## Li8O2Br3Cl (Amm2)
MACE-MPA-0 (machine-learned potential) results
volume: 15.2 Å³ per atom

## Al28C21F (R3), no spin
r2SCAN meta-GGA results
volume: 11.4 Å³ per atom

## AlNi (R-3m)
CHGNet 0.3.0 (machine-learned potential) results
volume: 12.5 Å³ per atom
experimental value: AlNi (Pm-3m): volume 11.96 Å³/atom (diffraction)

## BeZnSi2P4 (Fmm2)
r2SCAN meta-GGA results
volume: 17.6 Å³ per atom